## La2Rh2Ge in C2/c
DFT (r2SCAN) results
shear modulus μ: 23.5 GPa
Young's modulus of elasticity: 65.0 GPa
Poisson ratio: 0.39
volumetric mass density: 8.46 g/cc
K: 94.0 GPa
universal elastic anisotropy index: 1.1

## As4Ba3Cu2Mg2 in P-3m1, No. 164
SCAN results
remark: doubtful: it includes the strain energy of another functional's geometry
formation enthalpy: -0.98 eV per atom

## Mn3ScSi2 in P6/mmm, No. 191
DFT (r2SCAN) results
Mn quadrupolar coupling magnitude: 34.9 MHz
maximum manganese nuclear quadrupole resonance (NQR) frequency: 9.67 MHz
zz component of the Si electric-field-gradient tensor in its principal axis system: -4.79 ×10²¹ V/m²
asymmetry parameter η of the Si EFG tensor: 0.17

## Heusler Rh2MnGe in Fm-3m, (221) surface
DFT (r2SCAN) results
surface energy per unit area: 1.78 J/m^2

## Zr5Al3C(0001)/CaAgAs(10-10) junction
r2SCAN+rVV10 results
shortest film–substrate distance: 2.31 Å

## AlCrLi2O4 in P2/m, No. 10
r2SCAN+U results
energy above hull (E_hull): 7 meV per atom
volumetric mass density: 3.88 g/cc

## AtFrO6Pt in P312, No. 149
DFT (r2SCAN) results
average electron effective mass: 2.90 m_0

## Ag14AuCu in Amm2, No. 38
DFT (r2SCAN) results
mean atoms-in-molecules (AIM) charge on Cu: 0.17 e
mean atoms-in-molecules (AIM) charge on Ag: 0.02 e
mean atoms-in-molecules (AIM) charge on Au: -0.40 e

## aluminum replacing germanium or silicon at the interface of CoSi2(001) on Si0.5Ge0.5(001), impurity sheet density 1.62×10¹⁴ cm⁻²
DFT (r2SCAN) results
remark: an idealized interface; this method failed its lab check
electron Schottky barrier height shift, doped minus undoped: 0.13 eV

## CrCs2F5ORb in Fmm2, No. 42
r2SCAN+U shifted to the HSE06 gap results
calculated absorption onset relative to the band gap: 0.18 eV
photon energy hν at the 10 per micron onset of direct absorption: 4.87 eV
optical absorption coefficient for vertical transitions at a wavelength of 589 nm: 0.00 per μm
ideal PCE at 0.5 μm absorber thickness (direct transitions only): 2.5 %

## Ba3N8O6P6 in P-3, No. 147
hybrid DFT (HSE06) results
cell parameter a: 7.412 Å
lattice parameter c: 6.359 Å
volumetric mass density: 4.424 g/cc
avg. NN distance r_NN: 1.724 Å
mean P–neighbor distance (4 nearest neighbors): 1.613 Å
experiment: a = 7.402, c = 6.314 Å (297 K, diffraction)

## In0.5Ga0.5As0.25P0.75/Ga0.25In0.75P heterojunction grown on GaP0.5625Sb0.4375(001)
HSE06+SOC results
CBO (second layer relative to the first layer): -0.079 eV
VBO (first layer relative to the second layer): 0.102 eV
calculated band gap E_g of the first layer: 1.563 eV
calculated band gap E_g of the second layer: 1.585 eV

## TiP2S6 in Fdd2, (100) surface, ending in half a plane of S over S, P, half a plane of S and Ti, from the bulk band edges
hybrid DFT (HSE06) results
surface ionization potential (IP): 6.65 eV

## AgCu2NbSe4 in P-42m, Ag on Cu's site, in the growth that favours it most
r2SCAN+rVV10 with HSE06 band edges results
E_form at the VBM (q = 0): 0.16 eV

## HfP2S6 in P42/m, No. 84
r2SCAN+SOC results
valence-band spin splitting: 0.00 meV
valence-band spin-splitting constant: 0.00 eV Å
CB spin splitting: 0.00 meV
k-linear conduction-band spin-splitting coefficient: 0.00 eV Å

## Ag3Sn2Ge3P6 in I-43m, (100) surface, ending in half a plane of Ge over 2 Sn, from the bulk band edges
DFT (r2SCAN) results
surface electron affinity χ: 4.27 eV

## C13H11NO5S in P-1, No. 2
r2SCAN+rVV10 results
energy above hull (E_hull): 268 meV per atom
energy of cohesion: 5.05 eV per atom
volumetric mass density: 1.59 g/cc

## Cs2Pd4S17U6 in P4/mnc, No. 128
r2SCAN shifted to the HSE06 gap results
index of refraction at 589 nm for light polarized perpendicular to the c-axis: 3.53
refractive index n in the crystallographic c direction at λ = 589 nm: 3.32

## delafossite AgO2Yb
DFT (r2SCAN) results
Pugh's ductility index (B/G): 3.87
longitudinal acoustic velocity: 4.42 km s⁻¹
S-wave velocity V_S: 1.94 km s⁻¹
mean sound velocity v_m: 2.19 km s⁻¹
Debye temperature T_D: 260 K
minimum lattice contribution to the thermal conductivity: 0.73 W/mK

## Li3Mn3NiO8 in P-1, No. 2
r2SCAN+U results
average electron effective mass: 1.20 m_0

## CuGeIn2Sr in I4mm, No. 107, in the SrAuIn2Ge lattice
r2SCAN+SOC results
mean density of states in a window of roughly ±0.2 eV centred on E_F: 0.223 states/eV per atom

## Ag4Ba3Ca4 in Immm, No. 71
DFT (r2SCAN) results
mean atoms-in-molecules (AIM) charge on Ba: 1.06 e
mean atoms-in-molecules (AIM) charge on Ca: 1.14 e
mean atoms-in-molecules (AIM) charge on Ag: -1.94 e

## Nb4O11Sr in P6322, No. 182
DFT (r2SCAN) results
ΔE(VB1–VB2): 0.00 eV

## Zr3GeO8(001)/δ-NbN(100) junction
r2SCAN+rVV10 results
remark: carriers leaked into the film; this method missed its lab check
static relative permittivity of the film normal to the interface: 15.8

## CuNaSbTe3 in P21/m, No. 11
r2SCAN+rVV10 results
Cu quadrupolar coupling magnitude: 12.5 MHz
maximum copper nuclear quadrupole resonance (NQR) frequency: 6.37 MHz
zz component of the Sb electric-field-gradient tensor in its principal axis system: 3.64 ×10²¹ V/m²
asymmetry parameter η of the Sb EFG tensor: 0.25
Sb quadrupolar coupling magnitude: 47.8 MHz
maximum antimony nuclear quadrupole resonance (NQR) frequency: 14.2 MHz

## amorphous C0.55Si0.33N0.12 (density 2.682 g/cm³)
r2SCAN+rVV10 results
remark: a learned potential made the glass
hydrostatic pressure: -1.9 GPa

## Sc2Pd3Au4 in C2/m
DFT (r2SCAN) results
3d-projected electron count per Sc site in the occupied bands: 1.8
band center ε_3d − E_F of occupied Sc states: -2.82 eV
4d-projected electron count per Pd site in the occupied bands: 9.4
band center ε_4d − E_F of occupied Pd states: -2.78 eV
5d-projected electron count per Au site in the occupied bands: 9.7
band center ε_5d − E_F of occupied Au states: -4.78 eV

## AlLa3MnS7 in P63, No. 173
DFT (r2SCAN) results
average on-site plus induced spin moment μ_s per Mn: 4.91 μB

## ordered ScSe0.8S0.2 in I4/m, No. 87
DFT (r2SCAN) results
Drude plasma energy ħΩ_p: 3.82 eV
rms band velocity at the Fermi level: 5.50 ×10⁵ m/s
ρλ: 19.9 ×10⁻¹⁶ Ω m²
min. plasma freq.: 2.56 eV
ħω_p (max): 5.54 eV
figure of merit ρλ along the optimal transport axis: 10.6 ×10⁻¹⁶ Ω m²

## O6Sc3Y in P21/m, No. 11, Co_{Sc}, on the 2e position, fractional coordinates 0.17, 0.25, 0.59
r2SCAN with HSE06 band edges results
zero-phonon energy for electron capture at a centre of charge +1: 3.13 eV
relaxation energy E_rel (electron capture, initial charge +1): 0.65 eV
mean phonon energy ħω for electron capture at q = +1: 70 meV
lower bound on the HR factor for electron capture at charge +1: 9.4
classical ΔE_b for nonradiative electron capture at charge +1: 2.35 eV
emission peak energy for radiative electron capture in charge state +1: 2.48 eV

## Am5O12V2 in C2/m, No. 12
r2SCAN+U results
formation enthalpy: -3.09 eV per atom

## IrO2(110)/CoAl(100) junction
r2SCAN+rVV10 results
work of interfacial separation: 4.30 J/m^2
shortest film–substrate distance: 1.72 Å
Φ(film) − Φ(substrate): 2.01 eV